{"formula": "MgPdSn", "sg": "P4/nmm, No. 129", "xc": "DFT (r2SCAN)", "atomic volume [Å^3/atom]": 20}
{"formula": "InTe", "sg": "Fm-3m", "case": "-0.5% biaxial strain in the (001) plane", "xc": "SevenNet-0 (machine-learned potential)", "lowest zone-centre optic mode frequency (negative when imaginary) [cm-1]": 47.12}
{"formula": "rhombohedral KNbO3", "sg": "R3m, No. 160", "case": "at p = 2 GPa", "xc": "GW (G0W0@PBE)", "computed lowest direct band-gap energy E_dir [eV]": 4.182}
{"formula": "Bi2CuO4", "sg": "C2/c", "xc": "DFT (r2SCAN)", "computed minimum vertical gap between the valence and conduction bands [eV]": 1.37}
{"formula": "InAlP2", "sg": "P-4m2, No. 115", "case": "+1.6% uniaxial deformation along [110]", "xc": "PET-OMat-S (machine-learned potential)", "strain energy [meV per atom]": 1.390, "σ (uniaxial, tension positive) [GPa]": 1.185}
{"formula": "KMnWBr6", "sg": "P2221, No. 17", "xc": "r2SCAN+U+rVV10", "total magnetic moment per atom [Bohr magnetons per atom]": 0.0}
{"formula": "Mn3Co3Zn", "sg": "R-3, No. 148", "xc": "DFT (r2SCAN)", "crystallographic density D_x [g cm⁻³]": 8.06, "E_coh per atom [eV/atom]": 3.73, "DOS at the Fermi level [per eV per atom]": 0.84}
{"formula": "SrNi2", "sg": "Fd-3m, No. 227", "case": "double counting: fixed, kelvin: 600", "xc": "PBEsol+DMFT at 600 K with a fixed double counting", "minimum of the magnetic-ion character at the VBM and at the CBM (DMFT, 0 if gapless or if the gap is set by a wide band) [%]": 0.0}
{"formula": "Na2SO4·H2O", "sg": "P21, No. 4", "xc": "DFT (r2SCAN)", "remark": "without LO-TO splitting", "highest Γ-point phonon frequency [cm-1]": 3672}
{"formula": "CsCuAu2S2", "sg": "Cmcm, No. 63", "xc": "hybrid DFT (HSE06)", "computed E_g [eV]": 3.0}
{"formula": "Fe2Co5", "case": "(100) slab, ~8 Å thick ({310} of the parent cubic lattice), outermost Fe replaced by Ti", "xc": "DFT (r2SCAN)", "remark": "doubtful", "computed E_g [eV]": 0.0}
{"formula": "RhNiAs", "sg": "P4/nmm, No. 129", "case": "(100) slab, film 3.6 angstroms in thickness", "xc": "MACE-MPA-0 (machine-learned potential)", "γ_surf [J/m^2]": 1.3}
{"formula": "TlAgF4", "sg": "I-4m2", "xc": "DFT-PBE", "crystallographic density D_x [g cm⁻³]": 5.30, "E_compound − E_competing phases [meV per atom]": -21, "E_coh per atom [eV/atom]": 3.04}
{"formula": "BaLaSbSe", "sg": "F-43m", "xc": "DFT (r2SCAN)", "electron density-of-states effective mass [m0]": 0.71, "m*_e along the lightest axis [m0]": 0.36, "m*_e along the heaviest axis [m0]": 0.36, "splitting between the lowest and next conduction bands at the conduction band minimum [eV]": 0.00, "valence-band DOS effective mass [m0]": 1.65, "minimum eigenvalue of the hole effective-mass tensor [m0]": 0.86}
{"formula": "AlBN2", "sg": "R3m, No. 160", "xc": "DFT (LDA)", "m_e* [m0]": 0.40}
{"formula": "Tl2Cd3Te4", "sg": "I-42d, No. 122", "xc": "r2SCAN+rVV10", "ΔE_f [eV/atom]": -0.3}
{"formula": "antifluorite Na2S", "sg": "Fm-3m, No. 225", "xc": "DFT-PBE", "m_h* (harmonic average over directions) [m0]": 0.954}
{"formula": "CaZnOTe", "sg": "P63mc, No. 186", "xc": "hybrid DFT (HSE06)", "computed minimum vertical gap between the valence and conduction bands [eV]": 2.43, "crystallographic density D_x [g cm⁻³]": 4.78, "E_compound − E_competing phases [meV per atom]": 117}
{"formula": "BeIn2Te4", "sg": "I-42m, No. 121", "xc": "DFT-PBE", "crystallographic density D_x [g cm⁻³]": 4.71, "E_compound − E_competing phases [meV per atom]": 93, "E_coh per atom [eV/atom]": 2.81}
{"formula": "MgRh2Al", "sg": "Fm-3m, No. 225", "xc": "DFT (r2SCAN)", "atomic volume [Å^3/atom]": 14}
{"formula": "Fe2VO5", "sg": "P4122", "xc": "r2SCAN+U", "crystallographic density D_x [g cm⁻³]": 4.08, "E_compound − E_competing phases [meV per atom]": 55}
{"formula": "MoSTe", "case": "2D sheet", "xc": "LDA (VWN)", "computed lowest direct band-gap energy E_dir [eV]": 1.523}
{"formula": "KTe", "sg": "P63/mmc", "xc": "hybrid DFT (HSE06)", "computed minimum vertical gap between the valence and conduction bands [eV]": 1.50, "crystallographic density D_x [g cm⁻³]": 3.24, "E_compound − E_competing phases [meV per atom]": -22}
{"formula": "Sr2IrH6", "sg": "Fm-3m, No. 225", "xc": "DFT (r2SCAN)", "atomic volume [Å^3/atom]": 12}
{"formula": "PdAu2", "sg": "I4/mmm", "xc": "DFT (r2SCAN)", "crystallographic density D_x [g cm⁻³]": 16.58, "E_compound − E_competing phases [meV per atom]": 16, "DOS at the Fermi level [per eV per atom]": 0.39}
{"formula": "TmAlCO", "sg": "P63mc, No. 186", "xc": "DFT (r2SCAN)", "remark": "4f levels left out", "computed minimum vertical gap between the valence and conduction bands [eV]": 2.68}
{"formula": "TaRuCN", "sg": "P3m1", "xc": "WC", "atomic volume [Å^3/atom]": 13}
{"formula": "Al3BS6", "sg": "P1, No. 1", "xc": "DFT (r2SCAN)", "crystallographic density D_x [g cm⁻³]": 2.35, "E_compound − E_competing phases [meV per atom]": 60, "E_coh per atom [eV/atom]": 4.47}
{"formula": "BN", "sg": "P-6m2", "case": "-1.5% biaxial strain in the (0001) plane", "xc": "DFT (LDA)", "atomic volume [Å^3/atom]": 8, "measured": "unstrained BN (F-43m): volume = 5.91 Å³/atom (diffraction)"}
{"formula": "ScZr2S4", "sg": "P2/m, No. 10", "xc": "DFT (r2SCAN)", "ΔE_f [eV/atom]": -1.9}
{"formula": "BaIn2Ga2", "sg": "I4/mmm, No. 139", "xc": "DFT-PBEsol", "Allen–Dynes logarithmic average frequency [meV]": 10.3, "twice the first moment of the Eliashberg function α²F(ω) [meV²]": 41}
{"formula": "HfSn(PO4)2", "sg": "C2/c, No. 15", "xc": "DFT (r2SCAN)", "total magnetic moment per atom [Bohr magnetons per atom]": 0.0}